Simulation summary

When monoclinic potassium aluminum arsenide (K$_3$Al$_2$As$_3$) in No. 11 is calculated with r²SCAN+rVV10, the electron effective mass is 0.38 m_e.
We ran r²SCAN+rVV10 on Rb2PdSe16 in P-4b2 and found that its elastic constant (C11) is 35.0 GPa, its elastic constant (C12) is 15.8 GPa, its elastic constant (C13) is 14.0 GPa, its elastic constant (C33) is 28.1 GPa, its elastic constant (C44) is 6.0 GPa and its elastic constant (C66) is 11.8 GPa.
We ran r2SCAN on orthorhombic Sc$_{11}$Mg$_9$Pd$_4$ intermetallic in No. 65 and found that its states at the Fermi level per eV per atom of its element (Sc 3d) is 1.36 and its states at the Fermi level per eV per atom of its element (Pd 4d) is 0.086.
We ran r2SCAN on the (001) surface of TaVW in Imma (ending in 2 V over Ta) and found that its work function is 3.53 eV.
We ran r²SCAN+rVV10 on tetragonal cobalt iron selenide (CoFeSe$_2$) in No. 115 and found that its magnetic moment is 0.00 μB/atom.
We ran r2SCAN on hexagonal Zr$_6$NiPb$_2$ intermetallic in No. 189 and found that its states at Fermi level with spin-orbit coupling is 0.88 per eV per atom.
We ran r²SCAN+U on CeMoO4Cl in P21/c and found that its magnetic moment is 0.14 μB/atom.
We ran r2SCAN on orthorhombic antimony trifluoride (SbF$_3$) in No. 63 and found that its highest zone-centre vibration of the computed cell is 513.5 cm⁻¹.
When tetragonal ordered In$_{0.1875}$Ga$_{0.75}$Al$_{0.0625}$ in No. 123 is calculated with r2SCAN, the unscreened plasma energy of free electrons is 8.19 eV, the least unscreened plasma energy over polarisations is 5.79 eV, the lowest plasmon is 13.07 eV, the plasmonic quality −ε1/ε2 at 633 nm is 2.2, the sunlight absorbed by an opaque piece is 10 % and the daylight through a 10 nm film is 9 %.
We ran HSE06 on P-4m2 Si3Ge(112) [diamond structure (110)] on P-4m2 AlInP2(100) [zincblende (110)], fit 2 (remark: not checked against measurements) and found that its valence offset (film less substrate) is 0.74 eV and its conduction offset (film less substrate) is -0.61 eV.
When monoclinic ordered Ga$_{0.25}$In$_{0.25}$Al$_{0.5}$N in No. 12 is calculated with SCAN+rVV10, the computed band gap is 2.65 eV.
We ran r2SCAN on triclinic barium tungsten nitride (Ba$_2$WN$_3$) in No. 2 and found that its elastic constant (C11) is 108 GPa, its elastic constant (C12) is 57.1 GPa, its elastic constant (C13) is 47.0 GPa, its elastic constant (C22) is 140 GPa, its elastic constant (C23) is 56.7 GPa and its elastic constant (C33) is 148 GPa.
We ran r2SCAN on the (013) face of orthorhombic strontium aluminum silicide (Sr$_3$Al$_2$Si$_2$) in No. 71 (top layer Sr, then Al) and found that its surface energy is 0.87 J/m2.
When trigonal ordered InP$_{0.25}$Sb$_{0.75}$ in No. 156 is calculated with r2SCAN, the computed band gap is 0.00 eV.
We ran SevenNet-l3i5 (machine-learned potential) on Nb6C2ON3 in Cm and found that its volume is 11.9 Å³/atom.
We ran HSE06 on rhombohedral Cu1 P1 S1 Si1 in No. 160 and found that its computed smallest direct gap is 1.775 eV.
We ran r²SCAN+rVV10 on monoclinic rubidium yttrium plutonium sulfide (Rb$_3$YPu$_2$S$_6$) in No. 12 and found that its electrons per atom (filled shells, Rb 4p) is 6.0, its band centre from the valence band top (filled shells, Rb 4p) is -11.46 eV, its electrons per atom (filled shells, Y 4d) is 1.7, its electrons per atom (filled shells, Pu 6d) is 2.0, its electrons per atom (filled shells, Pu 5f) is 5.3 and its band centre from the valence band top (filled shells, Pu 5f) is -0.60 eV.
We ran r²SCAN+rVV10 with HSE06 band edges on the MgAl$_2$Se$_4$(0001)/Cu$_2$HgSiSe$_4$(010) interface and found that its valence offset (film less substrate) is 0.08 eV and its conduction offset (film less substrate) is 1.00 eV.
When triclinic C$_{12}$H$_{11}$ClN$_4$O$_2$ in No. 2 is calculated with r²SCAN+rVV10, the field gradient Vzz (Cl) is 34.7 ×10²¹ V/m², the field gradient's asymmetry (Cl) is 0.15, the quadrupole coupling size (Cl) is 68.5 MHz and the highest NQR line (Cl) is 34.4 MHz.
We ran r²SCAN+rVV10 with HSE06 band edges on monolayer GeH stacked on monolayer ZrNCl (remark: this method failed a lab check: barrier for holes) and found that its hole barrier from the lower sheet into the upper is -2.28 eV.
We ran PBEsol on Zn2MoO4(TeO3) in P21 and found that its formation energy is -1.58 eV/atom.
We ran r2SCAN on orthorhombic ZrSn$_2$ intermetallic in No. 70 and found that its elastic constant (C11) is 176 GPa, its elastic constant (C12) is 24.7 GPa, its elastic constant (C13) is 73.7 GPa, its elastic constant (C22) is 185 GPa, its elastic constant (C23) is 34.6 GPa and its elastic constant (C33) is 248 GPa.
We ran HSE06 on K2PbO3 in P63/mcm and found that its computed band gap is 2.42 eV.
When monoclinic Fe$_2$IrRh$_3$Pt$_3$ intermetallic in No. 8 is calculated with HSE06 (remark: not the ground state), the density of states within about 0.4 eV of the Fermi level is 0.605 states/eV per atom, the spin polarisation near the Fermi level is -8.92 % and the largest spin moment on one atom is 3.689 μB.
When tetragonal LaPtAgAl$_2$ intermetallic in No. 129 is calculated with r2SCAN, the elastic constant (C11) is 149 GPa, the elastic constant (C12) is 65.5 GPa, the elastic constant (C13) is 86.5 GPa, the elastic constant (C33) is 138 GPa, the elastic constant (C44) is 42.1 GPa and the elastic constant (C66) is 15.4 GPa.
When interstitial H in YOF in P21/c is calculated with HSE06, the transition level above valence band (+1/-1) is 3.93 eV and the transition level below conduction band (+1/-1) is 2.73 eV.
We ran r2SCAN on orthorhombic CeRh intermetallic in No. 63 (remark: One compound that might be among its lowest competing phases, Ce5Rh4 (from the Materials Project, space group Pnma, with 36 atoms in its primitive cell), went uncalculated, so the energy above the hull may be too low) and found that its energy above hull is 0.0 meV/atom.
When CaMg(PO4)F in C2/c (at 300 K) is calculated with r2SCAN, the lattice thermal conductivity is 2.1 W/(m K), the isotopically pure lattice thermal conductivity is 2.1 W/(m K), the lattice thermal conductivity in 100 nm grains is 2.0 W/(m K), the lattice thermal diffusivity is 0.84 mm²/s, the isochoric heat capacity is 2.53 MJ/(m³ K) and the heat capacity weighted anharmonic linewidth percent of frequency is 7.0.
When monoclinic copper nickel oxide (CuNi$_4$O$_8$) in No. 8 is calculated with r²SCAN+U (remark: the magnetic order is undecided), the largest atomic moment is 1.61 μB, the magnetisation is 0.09 T and the lead of parallel spins over the best other order is -38 meV per magnetic atom.
When monoclinic Cu$_3$Ag intermetallic in No. 11 is calculated with r2SCAN (remark: metallic, and in good metals electrons carry most of the heat), the bulk over shear modulus is 4.86, the longitudinal sound speed is 4.30 km/s, the transverse sound speed is 1.73 km/s, the mean sound speed is 1.96 km/s, the Debye temperature is 248 K and the minimum lattice thermal conductivity is 0.78 W/(m K).
When cubic RuCuTi$_2$ intermetallic in No. 225 is calculated with optB88-vdW, the formation energy is -0.40 eV/atom.
We ran r2SCAN on hexagonal ordered AlSb$_{0.5}$As$_{0.5}$ in No. 187 (3:3 superlattice) and found that its bulk modulus is 76 GPa.